We ran GGA-PBEsol on NaInSe2 (space group R-3m) and found that its a-axis length is 3.969 angstrom, its lattice parameter c is 20.86 angstrom, its calculated density is 5.178 g/cm³, its mean nearest-neighbour distance is 2.821 angstrom, its shortest Na–X distance (X in the first shell) is 3.001 angstrom and its d_max from Na to its first coordination shell is 3.001 angstrom. In experiments on it, a = 3.972, c = 20.89 Å (powder, X-ray diffraction).

When zinc blende aluminium antimonide ((110)-plane biaxial strain: +3%) is calculated with GGA-PBEsol, the bulk modulus is 44 GPa. In experiments on unstrained AlSb (F-43m), the bulk modulus is 58.2 GPa.

When Ag2BaO2 (space group I41/amd) (element: Ba) is calculated with PET-OMAD, harmonic, on a structure that the potential relaxed and DFT didn't, the lowest Γ-point optical phonon frequency from a machine-learned potential (negative if imaginary) is 53 cm-1, the ω_max(Γ) (MLIP, no LO-TO splitting) is 523 cm-1, the phonon ω_min over cell-doubling q (ML potential, < 0 if imaginary) is 33 cm-1, the largest imaginary phonon frequency from a machine-learning potential (given as negative, 0 if none) is 0 cm-1, the highest phonon wavenumber calculated with a machine-learning force field is 545 cm-1 and the mean phonon frequency ⟨ω⟩ (MLIP) is 198 cm-1.

When the neutral point defect V_Ga in Th2Ga (space group I4/mcm) (supercell of 24 atoms) is calculated with r²SCAN, the DOS within ~0.4 eV of E_F is 0.990 states/eV per atom.

When BaCo2(PO4)2 (space group R-3) is calculated with r²SCAN, the formation energy per atom is -2.33 eV per atom.

When SnSi2N4 (space group Fd-3m) is calculated with r²SCAN, the calculated density is 5.60 g/cm³ and the cohesive energy is 5.17 eV per atom.

When LiYbSb (space group F-43m) is calculated with r²SCAN, the calculated density is 6.98 g/cm³, the energy relative to the most stable decomposition products is 186 meV atom⁻¹, the cohesive energy is 2.92 eV per atom and the electronic density of states at the Fermi level N(E_F) is 0.14 per eV per atom.

When Pb2Th3O8 (space group P4/mmm) is calculated with r²SCAN, the calculated density is 8.38 g/cm³ and the cohesive energy is 6.81 eV per atom.

We ran r2SCAN+rVV10 on LaBr3(ClO2)2 (space group P-1) and found that its formation energy per atom is -0.87 eV per atom.

When KI2O5F (space group Pc) is calculated with r2SCAN+rVV10, the volume per atom is 18.0 Å^3/atom.

We ran GGA-PBE on the point defect Hf_Nb (site 2 of 3) in Nb4AsP3 (space group C2) (6.25% Hf doping) and found that its DOS within ~0.4 eV of E_F is 0.318 states/eV per atom.

We ran GGA-PBEsol on Cu3Au-type Pt3Sn (at 6 GPa) (remark: without LO-TO splitting) and found that its maximum zone-center phonon frequency (no LO-TO splitting) is 188 cm-1.

When InAlP2 (space group P-4m2) (on the lattice of GaAlP2) is calculated with GLLB-SC, the harmonic mean of the directional hole effective masses is 0.325 m_e.

When monoclinic Ba2BiSbO6 is calculated with r²SCAN, the magnetic moment per atom is 0.00 μ_B/atom.

When In3P2Sb (space group I-4m2) is calculated with mBJ, the computed minimum direct band gap is 0.732 eV.

We ran PW91 on BST 50/50 (BaSrTi2O6) (space group Cm) ((001)-plane biaxial strain: +4.5%) and found that its computed minimum direct band gap is 2.980 eV. As measured, BaSrTi2O6 (alloy, Pm-3m) has a smallest direct gap of 3.96 eV (film, optical transmittance).